When Zr4O (Pm-3m) is calculated with r²SCAN, the formation energy from the elements is -1.19 eV atom⁻¹.
When Dy2Mo3Si4 (P21/c) is calculated with r²SCAN, the formation energy from the elements is -0.70 eV atom⁻¹.
We ran r²SCAN on FeCuSb (C2/m) and found that its formation energy from the elements is 0.11 eV atom⁻¹.
When Sc2HfZn6 (P6/mmm) is calculated with r²SCAN, the formation energy from the elements is -0.36 eV atom⁻¹.
In experiments on TaS2 (P63/mmc), the formation enthalpy is -354 kJ/mol (powder, Kubaschewski's thermochemical tables). When 3R-tantalum disulfide (R3m) is calculated with RPA@r2SCAN, the formation energy from the elements is -1.25 eV atom⁻¹.
When SbAs3N4O4 (P1) is calculated with LDA, the formation energy from the elements is -0.19 eV atom⁻¹.
In experiments on Co2TiSi (Fm-3m), the formation enthalpy is -245 kJ/mol (at 298 K, by direct synthesis calorimetry). We ran OFR2 on Co2TiSi (Fm-3m) and found that its formation energy from the elements is -0.71 eV atom⁻¹.
We ran r2SCAN+U on HfTiF6 (R-3m) and found that its formation energy from the elements is -3.79 eV atom⁻¹.
When Rb2CeAcSe4 (P2/m) is calculated with r2SCAN+rVV10, the formation energy from the elements is -2.05 eV atom⁻¹.
When Mg4Co8Al3Si (Pm-3m) is calculated with OFR2 (remark: doubtful: it includes the strain energy of another functional's geometry), the formation energy from the elements is -0.22 eV atom⁻¹.
When Ag2BiSbSe4 (P2/m) is calculated with MACE-MPA-0 (machine-learned potential), the formation energy from the elements is -0.24 eV atom⁻¹.
We ran MACE-MPA-0 (machine-learned potential) on Pb6STe5 (C2/m) and found that its formation energy from the elements is -0.44 eV atom⁻¹.